DFT results

crystal & space group & functional & volume [Å³ per atom] & experiment \\
\hline
NiPtF6 & #148 & r2SCAN & 12 & volume 12.00 Å³/atom (diffraction) \\
BaRu2Sb2 & #139 & r2SCAN & 25 & - \\